{"compound": "PbSnSe2", "space_group": "P4/mmm, No. 123", "method": "r2SCAN+rVV10", "energy above hull [meV/atom]": 28, "cohesive energy [eV/atom]": 3.54, "states at Fermi level [per eV per atom]": 0.01, "unenhanced Sommerfeld coefficient [mJ/(mol K²)]": 0.08, "density [g/cm³]": 7.19, "formation energy with spin-orbit coupling [eV/atom]": -0.490}
{"compound": "Mn2AlCr3Se8", "space_group": "R-3m, No. 166", "method": "r²SCAN", "vibrational entropy (50 K) [J/(mol K)]": 39, "vibrational entropy (100 K) [J/(mol K)]": 140, "vibrational entropy (200 K) [J/(mol K)]": 321, "vibrational entropy (298 K) [J/(mol K)]": 447, "vibrational entropy (600 K) [J/(mol K)]": 682, "vibrational entropy (1000 K) [J/(mol K)]": 858}
{"compound": "LaY2HfN4", "space_group": "P2/m, No. 10", "method": "r²SCAN", "energy above hull [meV/atom]": 104, "cohesive energy [eV/atom]": 6.48, "states at Fermi level [per eV per atom]": 0.16, "unenhanced Sommerfeld coefficient [mJ/(mol K²)]": 2.96, "density [g/cm³]": 7.82, "formation energy with spin-orbit coupling [eV/atom]": -1.769}
{"compound": "CaLa2Au3", "space_group": "Cmmm, No. 65", "method": "r²SCAN", "energy above hull [meV/atom]": 47, "cohesive energy [eV/atom]": 4.21, "states at Fermi level [per eV per atom]": 0.73, "unenhanced Sommerfeld coefficient [mJ/(mol K²)]": 10.26, "density [g/cm³]": 9.71, "formation energy with spin-orbit coupling [eV/atom]": -0.855}
{"compound": "ScNi2Zn2", "space_group": "C2/m, No. 12", "method": "r²SCAN", "energy above hull [meV/atom]": 60, "cohesive energy [eV/atom]": 3.60, "states at Fermi level [per eV per atom]": 0.52, "unenhanced Sommerfeld coefficient [mJ/(mol K²)]": 6.15, "density [g/cm³]": 7.13}
{"compound": "Sr2Zn7Si", "space_group": "P-4m2, No. 115", "method": "r²SCAN", "energy above hull [meV/atom]": 83, "cohesive energy [eV/atom]": 2.10, "states at Fermi level [per eV per atom]": 0.43, "unenhanced Sommerfeld coefficient [mJ/(mol K²)]": 10.2, "density [g/cm³]": 5.58}
{"compound": "beta-BiAsO4", "method": "r²SCAN", "isochoric heat capacity (50 K) [J/(mol K)]": 24.6, "isochoric heat capacity (100 K) [J/(mol K)]": 54.6, "isochoric heat capacity (200 K) [J/(mol K)]": 92.4, "isochoric heat capacity (298 K) [J/(mol K)]": 113.4, "isochoric heat capacity (600 K) [J/(mol K)]": 137.4, "isochoric heat capacity (1000 K) [J/(mol K)]": 145.2, "experimental value": "BiAsO4 (phase not stated): heat capacity 121.12 J/(mol K) (298.15 K)"}
{"compound": "CaSb2", "space_group": "P21/m", "method": "r2SCAN+rVV10", "energy above hull [meV/atom]": 0.0, "cohesive energy [eV/atom]": 3.33, "states at Fermi level [per eV per atom]": 0.20, "unenhanced Sommerfeld coefficient [mJ/(mol K²)]": 1.41, "density [g/cm³]": 5.47, "formation energy with spin-orbit coupling [eV/atom]": -0.733, "experimental value": "Sommerfeld coefficient 1.779 mJ/(mol K²) (from 0.55 to 4 K, by heat capacity, on a single crystal)"}
{"compound": "Sc4Ga2O", "space_group": "I4/mmm", "method": "r²SCAN", "energy above hull [meV/atom]": 41, "cohesive energy [eV/atom]": 4.86, "states at Fermi level [per eV per atom]": 0.21, "unenhanced Sommerfeld coefficient [mJ/(mol K²)]": 3.50, "density [g/cm³]": 4.31}
{"compound": "CaCrO4", "space_group": "I41/amd", "method": "GGA-PBEsol", "lowest optical phonon at the zone centre (negative if imaginary) [cm⁻¹]": 63.48, "mean linear thermal expansion coefficient at 300 K [10⁻⁶/K]": 8.204, "thermal expansion coefficient along the c axis at 300 K [10⁻⁶/K]": 14.54, "mean Grüneisen parameter at 300 K": 0.836, "heat capacity at constant pressure at 300 K [J/(mol K)]": 110.82, "entropy at 298.15 K [J/(mol K)]": 121.50, "experimental value": "linear thermal expansion coefficient 20.6 10⁻⁶/K (powder, along c, 298 to 848 K, variable-temperature X-ray diffraction), standard entropy 134 J/(mol K) (298.15 K)"}
{"compound": "Mn2Ta2O7", "space_group": "C2/m", "method": "r2SCAN+U", "vibrational entropy (50 K) [J/(mol K)]": 25, "vibrational entropy (100 K) [J/(mol K)]": 77, "vibrational entropy (200 K) [J/(mol K)]": 176, "vibrational entropy (298 K) [J/(mol K)]": 254, "vibrational entropy (600 K) [J/(mol K)]": 419, "vibrational entropy (1000 K) [J/(mol K)]": 553}
{"compound": "NaSn4Se5", "space_group": "I4/m, No. 87", "method": "r2SCAN+rVV10, harmonic, at constant volume", "harmonic heat capacity at 298 K by r2SCAN [J/(mol K)]": 244}
{"compound": "Zn3Sc3N5", "space_group": "P63/mmc", "method": "r2SCAN, harmonic", "ratio of the lowest phonon gap's upper edge to its lower (1 if there is no gap) by r2SCAN": 1, "zero-point energy by r2SCAN [meV per atom]": 63.1, "vibrational entropy at 298 K by r2SCAN [J/(mol K)]": 216}
{"compound": "Sc2Fe3Co", "space_group": "R-3m, No. 166", "method": "r2SCAN, harmonic, at constant volume", "harmonic heat capacity at 298 K by r2SCAN [J/(mol K)]": 136.8}
{"compound": "Mn5Ge3", "space_group": "P63/mcm, No. 193", "method": "r²SCAN", "vibrational entropy (50 K) [J/(mol K)]": 17.6, "vibrational entropy (100 K) [J/(mol K)]": 72.0, "vibrational entropy (200 K) [J/(mol K)]": 173.6, "vibrational entropy (298 K) [J/(mol K)]": 244.8, "vibrational entropy (600 K) [J/(mol K)]": 379.2, "vibrational entropy (1000 K) [J/(mol K)]": 480.0}
{"compound": "LuCo4B4", "space_group": "P42/nmc, No. 137", "method": "r²SCAN", "energy above hull [meV/atom]": 0.0, "states at Fermi level [per eV per atom]": 0.33, "unenhanced Sommerfeld coefficient [mJ/(mol K²)]": 7.02, "density [g/cm³]": 8.91}
{"compound": "TbPd2Ge2", "space_group": "I4/mmm, No. 139", "method": "r²SCAN", "isochoric heat capacity (50 K) [J/(mol K)]": 51.5, "isochoric heat capacity (100 K) [J/(mol K)]": 91.0, "isochoric heat capacity (200 K) [J/(mol K)]": 114.0, "isochoric heat capacity (298 K) [J/(mol K)]": 119.5, "isochoric heat capacity (600 K) [J/(mol K)]": 123.5, "isochoric heat capacity (1000 K) [J/(mol K)]": 124.0}
{"compound": "AgCu2Pt", "space_group": "P-6m2, No. 187", "method": "r²SCAN", "entropy at 298.15 K [J/(mol K)]": 155.12}
{"compound": "Ba5Ca4", "space_group": "I4/mmm, No. 139", "method": "r²SCAN", "energy above hull [meV/atom]": 26, "cohesive energy [eV/atom]": 2.03, "states at Fermi level [per eV per atom]": 0.92, "unenhanced Sommerfeld coefficient [mJ/(mol K²)]": 19.53, "density [g/cm³]": 2.83}
{"compound": "Ba12IrPd6", "space_group": "R-3, No. 148", "method": "r²SCAN", "energy above hull [meV/atom]": 45, "cohesive energy [eV/atom]": 3.36, "states at Fermi level [per eV per atom]": 0.71, "unenhanced Sommerfeld coefficient [mJ/(mol K²)]": 31.7, "density [g/cm³]": 5.40, "formation energy with spin-orbit coupling [eV/atom]": -0.398}
{"compound": "Ce3UO8", "space_group": "R-3m, No. 166", "method": "r2SCAN+U", "energy above hull [meV/atom]": 3, "states at Fermi level [per eV per atom]": 0.44, "unenhanced Sommerfeld coefficient [mJ/(mol K²)]": 12.5, "density [g/cm³]": 8.02, "states at Fermi level with spin-orbit coupling [per eV per atom]": 0.47}
{"compound": "amorphous Sb38Ge25Te37", "method": "r2SCAN+rVV10", "remark": "a learned potential made the glass", "vibrational entropy at 300 K [k_B per atom]": 5.60, "zero-point energy [meV/atom]": 20.1}
{"compound": "LaYCr2C3", "space_group": "Cm", "method": "r²SCAN", "energy above hull [meV/atom]": 43, "cohesive energy [eV/atom]": 5.66, "states at Fermi level [per eV per atom]": 0.48, "unenhanced Sommerfeld coefficient [mJ/(mol K²)]": 7.98, "density [g/cm³]": 6.05}
{"compound": "ScZr2Ir2", "space_group": "Cmcm, No. 63", "method": "r²SCAN", "energy above hull [meV/atom]": 105, "cohesive energy [eV/atom]": 6.73, "states at Fermi level [per eV per atom]": 0.46, "unenhanced Sommerfeld coefficient [mJ/(mol K²)]": 5.40, "density [g/cm³]": 11.09, "formation energy with spin-orbit coupling [eV/atom]": -0.793}